Simulation summary

When β-silver telluride (P21/c) is calculated with r2SCAN+rVV10, the compression modulus is 65 GPa. When it is measured, the bulk modulus is 66.48 GPa (monoclinic beta-Ag2Te, powder, 300 K, high-pressure XRD).
We ran r2SCAN+rVV10 on AlInCu2Se2S2 (P1) and found that its r2SCAN-BTE phonon thermal conductivity at 300 K, maximised over all directions is 5.57 W m-1 K-1.
We ran HSE06 on a Cu7YO12(110) slab (Im-3) (terminated by 2 O, with O beneath, from the bulk band edges) and found that its surface electron affinity is 6.07 eV.
We ran r2SCAN+U on Mn5Co2Sr9O21 (C2/c) and found that its E_form is -2.56 eV/atom.
We ran EAM (force field) on AlCu2Pt (I-4m2) and found that its average volume per atom is 13.1 Å³ per atom.
When Hf8C5 (R-3m) is calculated with r2SCAN, the shear modulus G is 115 GPa, the Young's modulus of elasticity is 283 GPa, the Poisson's ratio σ is 0.24, the density is 12.5 g cm⁻³, the incompressibility K is 178 GPa and the universal anisotropy factor AU is 0.21.
We ran r2SCAN on Pd2Rh2Ca3As4 (P-3m1) and found that its ⟨q_Bader⟩(Ca) is 1.45 e, its ⟨q_Bader⟩(Rh) is -0.27 e, its ⟨q_Bader⟩(Pd) is -0.69 e and its ⟨q_Bader⟩(As) is -0.60 e.
We ran an optimally tuned hybrid (PBE-based) on La4O4Se3 (Amm2) and found that its tuned fraction of short-range exact exchange is 29.9 % and its second central moment of the Wannier function used in the tuning procedure is 2.69 Å².
We ran HSE06 on Ag2CuAsS4 (Pc) and found that its E_form is -0.21 eV/atom.
When YIr (Pnma) is calculated with r2SCAN, the electron occupation of the 4d subshell per yttrium atom is 1.9, the barycentre of the filled part of the Y 4d band referenced to the Fermi energy is -2.22 eV, the electron occupation of the 5d subshell per iridium atom is 8.1 and the barycentre of the filled part of the Ir 5d band referenced to the Fermi energy is -2.40 eV.
We ran r2SCAN+rVV10 with HSE06 band edges on a Te_Cd center in defect chalcopyrite Al2CdTe4 (remark: further charges may be stable) and found that its double donor level (2+/+) above Ev is 0.23 eV, its double donor level (2+/+) below Ec is 2.34 eV, its donor level (+/0) above Ev is 0.72 eV, its donor level (+/0) below Ec is 1.85 eV, its transition level (0/2-) above Ev is 1.60 eV and its transition level (0/2-) below Ec is 0.97 eV.
When PaTl2LiS4 (P2/m) is calculated with r2SCAN+rVV10, the effective electron mass at 8° to the [101] direction is 1.3 m0, the electron mass parallel to the b-axis is 3.7 m0 and the effective electron mass at 18° to the [10−1] direction is 3.9 m0.
When Cmcm TiSi2(010) on P-62m CaAgP(10-10) is calculated with r2SCAN+rVV10 (remark: this method failed a lab check: work of separation), the interfacial work of separation is 2.32 J/m2.
We ran PBEsol on AgLaSrGe (F-43m) (remark: without LO-TO splitting) and found that its highest-frequency Γ mode without LO–TO splitting is 136 cm^-1.
When amorphous Al–Hf–O–N (35.1 at.% Al, 8.8 at.% Hf, 28.1 at.% O and 28.1 at.% N) is calculated with r2SCAN+rVV10 (remark: a learned potential made the glass), the harmonic lattice specific heat CV at 500 K is 0.626 J/(g K) and the harmonic lattice specific heat CV at 600 K is 0.658 J/(g K).
When Cu4LaP3 (P4/nmm) is calculated with r2SCAN, the interband ε2 at 3 eV is 18 and the interband ε2 at 5 eV is 7.8.
We ran HSE06 + SOC on electrons in ordered Mg0.2Hg0.8S (I-4m2) and found that its thermoelectric power at 300 K and a carrier density of 1e+18 cm⁻³ is -221 μV K⁻¹, its thermoelectric power at 300 K and a carrier density of 1e+19 cm⁻³ is -77 μV K⁻¹ and its thermoelectric power at 300 K and a carrier density of 1e+20 cm⁻³ is -22 μV K⁻¹.
We ran r2SCAN on Rh2MoV3 (Cmmm) and found that its average Bader volume of V is 10.0 Å^3, its average Bader volume of Mo is 16.9 Å^3 and its average Bader volume of Rh is 18.4 Å^3.
When ordered Mg0.5Zn0.5O (Pmc21) (at 600 K) is calculated with r2SCAN, the lattice thermal conductivity κL in the a direction is 17 W m-1 K-1, the κph ∥ b is 12 W m-1 K-1 and the κL,c is 14 W m-1 K-1.
When Tl3SeO4F (I4/mcm) (+1.2% uniaxial strain along [001]) is calculated with PBEsol, the conduction-band effective mass is 0.52 m0.
We ran r2SCAN+rVV10 on ZrFeRbSe3 (P21/m) and found that its energy separation to the next valence band of the same spin is 0.00 eV.
When F on Se's site in Ag2CdSiSe4 (I-42m) is calculated with HSE06, the donor level (+/0) below Ec is 0.02 eV.
We ran r2SCAN with HSE06 band edges on a Pb_Zr center in monoclinic zirconia (in the growth that favours it most) (remark: further charges may be stable) and found that its defect formation energy at the valence band maximum (q = 0) is 1.25 eV, its defect formation energy at the valence band maximum (q = -1) is 4.40 eV and its defect formation energy at the valence band maximum (q = -2) is 7.30 eV.
We ran r2SCAN+rVV10 shifted to the HSE06 gap on C11H7ClO3 (P-1) and found that its direct absorption edge (α = 1 μm⁻¹) is 3.14 eV, its calculated E_onset − Eg is 0.01 eV, its direct absorption edge (α = 10 μm⁻¹) is 3.17 eV, its direct optical absorption coefficient α at λ = 589 nm is 0.00 per μm and its ideal solar cell efficiency η (thickness L = 0.5 μm, direct absorption) is 3.2 %.
When NaCuTiS3 (Pnma) is calculated with r2SCAN, the unit-cell parameter a is 12.88 Å, the lattice constant b is 3.573 Å and the cell parameter along the c axis is 9.586 Å. Experiment gives NaCuTiS3 (Pnma) a = 12.738, b = 3.554, c = 9.539 Å (single crystal, single-crystal X-ray diffraction, on the paper's own axes).
When In(110) (I4/mmm) deposited on SiC(110) (F-43m) is calculated with r2SCAN+rVV10 (remark: this method failed a lab check: work of separation), the interfacial work of separation is 1.86 J/m2.
When 6H-SiC(0001) with a HfN overlayer is calculated with r2SCAN, the energy per unit interface area is 0.72 J/m2.
When Th4PdPt3 (Pmm2) is calculated with r2SCAN, the calculated E_gap is 0.00 eV.
When GaIr3 (Imm2) is calculated with r2SCAN, the electron occupation of the 5d subshell per iridium atom is 7.9, the barycentre of the filled part of the Ir 5d band referenced to the Fermi energy is -3.67 eV, the electron occupation of the 4s subshell per gallium atom is 1.1, the barycentre of the filled part of the Ga 4s band referenced to the Fermi energy is -8.18 eV, the electron occupation of the 4p subshell per gallium atom is 2.3 and the barycentre of the filled part of the Ga 4p band referenced to the Fermi energy is -5.31 eV.
When LiInSiO4 (Pnma) is calculated with r2SCAN, the high-frequency dielectric constant ε∞ is 3.13, the lowest optical phonon frequency is 88 cm^-1, the highest zone-centre phonon wavenumber with the longitudinal-optical (LO) correction is 1070 cm^-1 and the 1/ε∞ − 1/ε_0 is 0.2109.
When C12H18N8O6 (P-1) is calculated with r2SCAN+rVV10, the elastic constant C44 is 5.1 GPa, the elastic constant C55 is 6.6 GPa, the elastic constant C66 is 11.7 GPa, the elastic constant C14 is -0.2 GPa, the elastic constant C15 is 3.8 GPa and the elastic constant C16 is -7.2 GPa.
When ScAu2Sb (I4/mmm) is calculated with LDA, the E_form is -0.59 eV/atom.